Simulation summary

Task: estimate the r2SCAN+rVV10 result for ScTe (space group Fm-3m).
Answer: volume 25 Å³/atom
Experiment gives ScTe (P63/mmc) a volume of 24.71 Å³/atom (293 K, diffraction).